{"formula": "CaCdC2O6", "sg": "R-3", "xc": "GGA-PBEsol", "remark": "without LO-TO splitting", "highest Γ-point phonon frequency [cm-1]": 1409}
{"formula": "Ca2PbN2", "sg": "I4/mmm", "xc": "GGA-PBEsol", "remark": "without LO-TO splitting", "highest Γ-point phonon frequency [cm-1]": 512}
{"formula": "CuZnP", "sg": "F-43m", "xc": "GGA-PBEsol", "remark": "without LO-TO splitting", "highest Γ-point phonon frequency [cm-1]": 223}
{"formula": "BeTe", "sg": "F-43m", "xc": "GGA-PBEsol", "remark": "without LO-TO splitting", "highest Γ-point phonon frequency [cm-1]": 473, "experiment": "BeTe (F-43m): highest zone-centre phonon = 461 cm⁻¹ (film, Raman scattering)"}
{"formula": "B2 RuGa", "sg": "Pm-3m", "case": "+2% biaxial strain in the (110) plane", "xc": "DFT-LDA", "remark": "without LO-TO splitting", "highest Γ-point phonon frequency [cm-1]": 234}
{"formula": "PdAgSnSb", "sg": "P3m1", "xc": "PET-MAD-S 1.6 (machine-learned potential)", "remark": "without LO-TO splitting", "highest Γ-point phonon frequency [cm-1]": 189}
{"formula": "MoPdSi2", "sg": "P4/mmm", "xc": "GGA-PBEsol", "remark": "without LO-TO splitting", "highest Γ-point phonon frequency [cm-1]": 341}
{"formula": "LuAgTe2", "sg": "I4_1/amd", "xc": "r2SCAN+rVV10", "remark": "without LO-TO splitting", "highest Γ-point phonon frequency [cm-1]": 145}
{"formula": "pyrite FeS2", "sg": "Pa-3", "case": "at 5 GPa", "xc": "GGA-PBEsol", "remark": "without LO-TO splitting", "highest Γ-point phonon frequency [cm-1]": 458, "experiment": "FeS2 (pyrite, cubic, Pa-3) at ambient pressure: highest zone-centre phonon = 430 cm⁻¹ (single crystal, 300 K, micro-Raman)"}
{"formula": "stishovite (SiO2)", "sg": "P4_2/mnm", "case": "at 5 GPa", "xc": "GGA-PBEsol", "remark": "without LO-TO splitting", "highest Γ-point phonon frequency [cm-1]": 947, "experiment": "SiO2 (P42/mnm) at ambient pressure: highest zone-centre phonon = 966.2 cm⁻¹ (Raman)"}
{"formula": "BaAl2HfO6", "sg": "R32", "case": "on the lattice of BaAl2TiO6", "xc": "SevenNet-l3i5 (machine-learned potential)", "remark": "without LO-TO splitting", "highest Γ-point phonon frequency [cm-1]": 738}
{"formula": "CuAlTe2", "sg": "I-42d", "xc": "GGA-PBEsol", "remark": "without LO-TO splitting", "highest Γ-point phonon frequency [cm-1]": 315}
{"formula": "K2TlInTe4", "sg": "I-42m", "xc": "r2SCAN+rVV10", "remark": "without LO-TO splitting", "highest Γ-point phonon frequency [cm-1]": 174}
{"formula": "HgZnSe2", "sg": "P3m1", "xc": "r2SCAN meta-GGA", "remark": "without LO-TO splitting", "highest Γ-point phonon frequency [cm-1]": 208}
{"formula": "ordered Hf0.25Zr0.75N", "sg": "P4/mmm", "xc": "SevenNet-0 (machine-learned potential)", "remark": "without LO-TO splitting", "highest Γ-point phonon frequency [cm-1]": 447}
{"formula": "RhS2", "sg": "P4_2/mnm", "xc": "PET-OMAD-S (machine-learned potential)", "remark": "without LO-TO splitting", "highest Γ-point phonon frequency [cm-1]": 448}
{"formula": "KI", "sg": "Fm-3m", "case": "at 4 GPa", "xc": "GGA-PBEsol", "remark": "without LO-TO splitting", "highest Γ-point phonon frequency [cm-1]": 151, "experiment": "KI (Fm-3m): highest zone-centre phonon = 101 cm⁻¹ (film, far-infrared transmission)"}
{"formula": "AlCu2", "sg": "I4/mmm", "xc": "GGA-PBEsol", "remark": "without LO-TO splitting", "highest Γ-point phonon frequency [cm-1]": 298}
{"formula": "rocksalt SnSe", "xc": "GGA-PBEsol", "remark": "without LO-TO splitting", "highest Γ-point phonon frequency [cm-1]": 37}
{"formula": "B2NP", "sg": "P-4m2", "xc": "GFN1-xTB (tight binding)", "remark": "without LO-TO splitting", "highest Γ-point phonon frequency [cm-1]": 909}
{"formula": "TaI3Br2", "sg": "P63/mmc", "xc": "r2SCAN+rVV10", "remark": "without LO-TO splitting", "highest Γ-point phonon frequency [cm-1]": 239}
{"formula": "CsBe4(BO3)3", "sg": "Pnma", "xc": "r2SCAN meta-GGA", "remark": "without LO-TO splitting", "highest Γ-point phonon frequency [cm-1]": 1495}
{"formula": "ordered Hf0.5Zr0.25Ti0.25N", "sg": "I-4m2", "xc": "GGA-PBEsol", "remark": "without LO-TO splitting", "highest Γ-point phonon frequency [cm-1]": 561}
{"formula": "TaNb2C3", "sg": "P-3m1", "xc": "r2SCAN meta-GGA", "remark": "without LO-TO splitting", "highest Γ-point phonon frequency [cm-1]": 656}
{"formula": "rocksalt NaBr", "sg": "Fm-3m", "xc": "DFT-LDA", "remark": "without LO-TO splitting", "highest Γ-point phonon frequency [cm-1]": 156, "experiment": "NaBr (Fm-3m): highest zone-centre phonon = 135 cm⁻¹ (film, far-infrared transmission)"}
{"formula": "RbPb2F5", "sg": "Immm", "xc": "HSE06 hybrid DFT", "remark": "without LO-TO splitting", "highest Γ-point phonon frequency [cm-1]": 381}
{"formula": "ThIrSb", "sg": "F-43m", "xc": "r2SCAN meta-GGA", "remark": "without LO-TO splitting", "highest Γ-point phonon frequency [cm-1]": 151}
{"formula": "zinc-blende CdTe", "sg": "F-43m", "case": "+3% biaxial strain in the (001) plane, other dimensions held", "xc": "GGA-PBEsol", "remark": "without LO-TO splitting", "highest Γ-point phonon frequency [cm-1]": 128, "experiment": "unstrained CdTe (F-43m): highest zone-centre phonon = 141 cm⁻¹ (Raman scattering)"}
{"formula": "ZrSi2N3", "sg": "P-3m1", "xc": "GGA-PBEsol", "remark": "without LO-TO splitting", "highest Γ-point phonon frequency [cm-1]": 697}
{"formula": "NbCu2Al", "sg": "Fm-3m", "xc": "GGA-PBEsol", "remark": "without LO-TO splitting", "highest Γ-point phonon frequency [cm-1]": 271}
{"formula": "KSr2IO6", "sg": "R-3", "xc": "r2SCAN+rVV10", "remark": "without LO-TO splitting", "highest Γ-point phonon frequency [cm-1]": 722}
{"formula": "breithauptite (NiSb)", "xc": "PET-OMat-S (machine-learned potential)", "remark": "without LO-TO splitting", "highest Γ-point phonon frequency [cm-1]": 255}